First-principles data

[r2SCAN] YGa (No. 63): ΔEf = -0.8 eV atom⁻¹ [expt.: formation enthalpy = -140 kJ/mol (powder, high-temperature direct synthesis calorimetry)]
[r2SCAN] AuCu3-type LaPb3: mean atomic volume = 30 Å³ per atom [expt.: volume = 30.16 Å³/atom (diffraction)]
[PBE] TiNbCSe (No. 164): ρ_calc = 6.79 g/cm3, signed distance to the hull of all other phases (positive above) = 45 meV atom⁻¹, cohesive energy (E_coh) = 6.56 eV atom⁻¹, electronic DOS g(EF) = 0.50 per eV per atom
[r2SCAN] Y3Tc2Si3 (Cmcm): ΔEf = -0.7 eV atom⁻¹